{"compound": "IrSr2Zn2", "space_group": "C2/m, #12", "method": "r2SCAN meta-GGA", "remark": "metallic, and in good metals electrons carry most of the heat", "B/G": 2.16, "longitudinal speed of sound [km/s]": 3.27, "transverse sound velocity [km/s]": 1.75, "Debye sound velocity v_D [km/s]": 1.95, "Debye temperature (Θ_D) [K]": 198, "minimum lattice thermal conductivity κ_min [W/m-K]": 0.43}
{"compound": "VNiB3", "space_group": "Cmcm", "method": "DFT (PBEsol)", "density [g/cm3]": 6.09, "formation energy with respect to competing phases [meV per atom]": -2, "N(E_F) [per eV per atom]": 0.56}
{"compound": "La2PtCu3Ga4", "space_group": "P-4m2", "method": "r2SCAN meta-GGA", "worst-axis resistivity scaling figure of merit ρ_0 × λ [×10⁻¹⁶ Ω m²]": 23.7}
{"compound": "Al8Cr4Tb", "space_group": "I4/mmm, #139", "system": "(1 0 1) surface, terminated by half a plane of Al, with Al and Cr2Al2 beneath and, on the other side, terminated by half a plane of Al, with TbCr2Al2 beneath", "method": "r2SCAN meta-GGA", "average surface energy of the two slab faces [J m-2]": 1.63, "mean direction-averaged surface stress (tensile positive) [N/m]": 0.2}
{"compound": "Ba2PtSi", "space_group": "P21/m", "method": "r2SCAN meta-GGA", "Im ε_inter at ħω = 3 eV": 8.6, "Im ε_inter at ħω = 5 eV": 5.4}
{"compound": "silver aluminium selenide", "space_group": "P-4m2, #115", "system": "-0.75% biaxial strain in the (001) plane", "method": "r2SCAN meta-GGA", "E_strain [meV per atom]": 0.613, "⟨σ_∥⟩ (tension positive) [GPa]": -0.519}
{"compound": "vanadium aluminum carbide", "space_group": "R-3m, #166", "system": "on the lattice of Ti2AlC", "method": "DFT (PBEsol)", "remark": "doubtful", "c-axis Drude plasma frequency [eV]": 3.907}
{"compound": "open-framework silicon (Si24)", "experimental value": "Si (Fd-3m): volume = 20.02 Å³/atom (300 K, diffraction)", "method": "r2SCAN meta-GGA", "volume per atom [Å³/atom]": 22}
{"compound": "Cs3P2S8Sm", "space_group": "P21/c, #14", "system": "(1 0 0) surface, Cs-terminated, with S beneath", "method": "r²SCAN+rVV10", "surface formation energy [J m-2]": 0.2}
{"compound": "Zr5Ir3", "space_group": "P63/mcm", "method": "r2SCAN meta-GGA", "superconducting gap parameter Δ [meV]": 0.59, "spread in the pairing gap Δ [%]": 59, "London magnetic penetration depth [nm]": 96, "ξ [nm]": 53, "γ (with electron-phonon mass enhancement) [mJ/(K² mol of formula units)]": 27, "N(E_F) for both spins [per eV per atom]": 0.83}
{"compound": "CaPtF6", "space_group": "C2/m", "method": "r2SCAN meta-GGA", "E_coh (SOC) [eV/atom]": 4.16}
{"compound": "GdTe6Tl9", "space_group": "I4/m, #87", "method": "r²SCAN+rVV10", "unsigned on-site spin magnetic moment (Gd, w/ SOC) [μ_B]": 7.00, "net spin moment with SOC [μB per formula unit]": 6.97}